Crystal; Symmetry; Case; measured; Functional; Remark; Result
AuCd2Pd; Fmmm, no. 69; -; -; AM05; -; density of states within about 0.4 eV of the Fermi level 0.346 states/eV per atom
La5Sb3Br; P6_3/mcm, no. 193; neutral Sb(Br) defect, 36-atom cell; -; DFT-PBEsol; -; density of states within about 0.4 eV of the Fermi level 0.771 states/eV per atom
Fe3RuTi4; I4/mmm, no. 139; at 4 GPa; -; DFT-PBEsol; doubtful: the average over energy may be far from the value at the Fermi level itself, and can even change the other way; density of states within about 0.4 eV of the Fermi level 0.455 states/eV per atom
Bi2Cu2LaS2O4; I4/mmm, no. 139; neutral v(S) defect, 33-atom cell; -; DFT (LDA); -; density of states within about 0.4 eV of the Fermi level 0.256 states/eV per atom
NbZr3Se6Te2; P3m1; on the lattice of NbMo3Se6Te2; -; r2SCAN+D3(BJ); -; density of states within about 0.4 eV of the Fermi level 0.688 states/eV per atom
Mn5Si3-type Zr5Si3; P6_3/mcm, no. 193; Ba(Zr) defect (8-fold site), 1 in 20; -; DFT-r2SCAN; -; density of states within about 0.4 eV of the Fermi level 0.561 states/eV per atom
Ru2Al3; I4/mmm; As substituting for Ru, 10% As; -; vdW-DF2; -; density of states within about 0.4 eV of the Fermi level 0.315 states/eV per atom
RhMgSr2O6; I4/m, no. 87; neutral v(O) defect (4-fold site), 30-atom cell; -; vdW-DF2; not the ground state; "density of states within about 0.4 eV of the Fermi level 0.632 states/eV per atom; spin polarisation near the Fermi level -2.23 %"
Ir6CrTi; P4/mmm, no. 123; -; -; DFT-r2SCAN; -; "density of states within about 0.4 eV of the Fermi level 0.731 states/eV per atom; spin polarisation near the Fermi level 27.61 %; largest spin moment on one atom 2.192 μB"
Ta4C2SiGe; P-6m2; neutral C vacancy, 32-atom cell; -; DFT-r2SCAN; -; density of states within about 0.4 eV of the Fermi level 0.384 states/eV per atom
CuCo4; I4/mmm, no. 139; neutral v(Cu) defect, 25-atom cell; -; DFT-HSE06; doubtful: the cells may be in different spin or electronic states, so their differences needn't come from the stated change; "density of states within about 0.4 eV of the Fermi level 0.306 states/eV per atom; spin polarisation near the Fermi level -36.01 %; net spin moment of the cell 38.15 μB; largest spin moment on one atom 2.104 μB"
AlMn3Cr2; P4/mmm, no. 123; -; -; MS2; -; density of states within about 0.4 eV of the Fermi level 0.537 states/eV per atom
C15 Ni2Yb; -; neutral Ni(Yb) defect, 24-atom cell; -; DFT-PBEsol; doubtful; "density of states within about 0.4 eV of the Fermi level 4.611 states/eV per atom; net spin moment of the cell 1.77 μB"
PtSn2TaS8; P2/m, no. 10; -; -; DFT (LDA); doubtful: the average over energy may be far from the value at the Fermi level itself, and can even change the other way; density of states within about 0.4 eV of the Fermi level 0.237 states/eV per atom
In2SbAlP3As; Pm, no. 6; -; -; DFT-HSE06; -; "density of states within about 0.4 eV of the Fermi level 0.057 states/eV per atom; highest zone-centre vibration of the computed cell 442.4 cm⁻¹"
ZrNb3Pd4Ga4; Cm; -; -; SG4; -; density of states within about 0.4 eV of the Fermi level 0.450 states/eV per atom
Sc8P3S4O; R-3m, no. 166; -; -; rev-vdW-DF2; -; density of states within about 0.4 eV of the Fermi level 0.408 states/eV per atom
InAu2Bi; P1; -; -; mBEEF; -; density of states within about 0.4 eV of the Fermi level 0.376 states/eV per atom
V2MnIr9; P4/mmm; -; -; DFT-r2SCAN; not the ground state; "density of states within about 0.4 eV of the Fermi level 0.640 states/eV per atom; spin polarisation near the Fermi level 22.30 %; shear modulus (Hill average) 206.9 GPa; Young's modulus (Hill average) 511.4 GPa; elastic constant C11 524.2 GPa; elastic constant C12 223.3 GPa"
Ru5Mo2W; Fmm2, no. 42; neutral W(Ru) defect (site 1 of 3), 32-atom cell; -; DFT-PBEsol; -; density of states within about 0.4 eV of the Fermi level 0.929 states/eV per atom
Cu2AgO4; Imma, no. 74; -0.5% biaxial strain in the (010) plane; -; DFT-r2SCAN; -; "density of states within about 0.4 eV of the Fermi level 0.432 states/eV per atom; energy relative to the unstrained cell 0.447 meV/atom; mean in-plane stress, positive in tension -0.678 GPa"
NbMnBa2O6; Fm-3m, no. 225; spins alternating (111) planes; -; DFT-PBEsol; -; "density of states within about 0.4 eV of the Fermi level 0.289 states/eV per atom; largest spin moment on one atom 3.481 μB; energy relative to the ferromagnetic start 146.5 meV per Mn atom"
Co2HfGe2; I4/mmm; -; -; DFT-HSE06; -; "density of states within about 0.4 eV of the Fermi level 0.329 states/eV per atom; highest zone-centre vibration of the computed cell 352.7 cm⁻¹"
PtNi; P2/m, no. 10; +3% uniaxial strain along [001], other dimensions held; unstrained Ni0.5Pt0.5 (alloy, Fm-3m): ordered moment = 0.28 μB (for Ni, magnetic diffuse neutron scattering); DFT-HSE06; -; "density of states within about 0.4 eV of the Fermi level 0.349 states/eV per atom; spin polarisation near the Fermi level -23.26 %; largest spin moment on one atom 1.315 μB"
Al3Pd2Ba; P6/mmm, no. 191; -; -; DFT-PBEsol; -; density of states within about 0.4 eV of the Fermi level 0.621 states/eV per atom
La5YAu4Ag2; I4mm; -; -; HSEsol; -; density of states within about 0.4 eV of the Fermi level 0.664 states/eV per atom
Ta5NbMo6; Immm; -; -; HSE12s; -; density of states within about 0.4 eV of the Fermi level 0.672 states/eV per atom
BiY4As2Se; P2/m, no. 10; -; -; DFT-HSE06; -; density of states within about 0.4 eV of the Fermi level 0.238 states/eV per atom
Hf3VS4Te4; P3m1, no. 156; -; -; rMS-RPBEl; -; "density of states within about 0.4 eV of the Fermi level 0.333 states/eV per atom; spin polarisation near the Fermi level 34.15 %; largest spin moment on one atom 1.517 μB"
TiPd6In; P4/mmm; Nb substituting for Ti, 1 in 4; -; r2SCAN+rVV10; -; density of states within about 0.4 eV of the Fermi level 0.365 states/eV per atom
Ti2S3; Immm; -; -; DFT-r2SCAN; -; "density of states within about 0.4 eV of the Fermi level 0.592 states/eV per atom; highest zone-centre vibration of the computed cell 385.7 cm⁻¹"
Ru2PrGe2; I4/mmm, no. 139; -; -; DFT-r2SCAN; -; "density of states within about 0.4 eV of the Fermi level 1.018 states/eV per atom; spin polarisation near the Fermi level 52.87 %; largest spin moment on one atom 2.187 μB"